formula, symmetry, case, experiment, theory, remark, calculated band gap [eV]
C13H13F3N2O4S, P-1, -, -, HSE06, -, 3.72
CsMnBr3 (cesium manganese tribromide), No. 166, -, -, HSE06, -, 4.64
BiScSe3, No. 160, -, -, HSE06, -, 1.62
Rb2VO(P2O7), No. 62, -, -, HSE06, -, 4.45
Ag2NiSn, P4/mmm, -, -, HSE06, -, 0.00
LiYS2, No. 141, (001)-plane biaxial strain: +1.6%, -, LDA, -, 1.68
Mg2Mo3O8, P63mc, -, -, HSE06, -, 3.04
Rb3Ca2NpS6, No. 12, -, -, HSE06, -, 1.91
Al7P4Sb3, R3, "-3% biaxial strain in the (11-20) plane, other dimensions held", -, HSE06, -, 1.56
V4CrPt5, No. 123, -, -, r²SCAN, -, 0.00
K2TaNbO6, Imm2, -, KTa0.5Nb0.5O3 (alloy): band gap 3.6 eV, r²SCAN, -, 2.45
CuFe2Ti3(PO4)6, No. 1, -, -, r2SCAN+U, -, 1.08
CuZr2, C2/m, at 2.5 GPa, "CuZr2 (I4/mmm) at ambient pressure: band gap 0 eV (a metal, no gap)", r²SCAN, -, 0.00
HfNb2Cu, No. 123, in the HfZr2Cu lattice, -, HSE06, -, 0.00
MgSiPAs, I212121, -, -, r2SCANh, -, 2.02
HfAuAl(11-20) surface, No. 187, thickness t = 4.4 Å, -, HSE06, -, 0.00
Rb2TbBiSe4, No. 10, -, -, HSE06, 4f levels left out, 2.43
CaMgP2Te3Se3, No. 1, -, -, PBE0, -, 2.95
SnSi3, P2/m, on the lattice of GeSi3, -, optB88-vdW, -, 0.00
ordered Mg0.75Cd0.25IrRhAl, No. 215, -, -, HSE06, -, 0.00
Na2GeBr2Cl2, No. 65, -, -, LDA, -, 2.60
Rb4U3PuO12, I4/mmm, -, -, r2SCAN+U, -, 1.29
Dy2O2(CO3), No. 63, -, -, HSE06, 4f levels left out, 6.01
RbFeCl4, Pnma, -, -, HSE06, -, 3.69
ordered Co2FeAl0.5Ga0.5, No. 123, superlattice with 1/1 periodicity, -, HISS, -, 0.00
Sr3Ca3As4P2, No. 189, -, -, HISS+SOC, -, 0.94
NbRuSi, No. 187, in the NbRuGe lattice, "unstrained NbRuSi (TiFeSi type, oI36, Ima2): band gap 0 eV (a metal, no gap)", WC, -, 0.00
MnNi2Au, No. 123, -, -, r²SCAN, -, 0.00
Ce5NiPb3, No. 193, -, -, r²SCAN, -, 0.00
Tl3TaS4, No. 217, -, band gap 2.7 eV (optical absorption edge), LDA, -, 2.19
Nb4ZnC2As, Amm2, -, -, r²SCAN, -, 0.00
Na2YBiTe3Se, Pm, "+2% biaxial strain in the (010) plane, other dimensions held", -, HISS, -, 2.29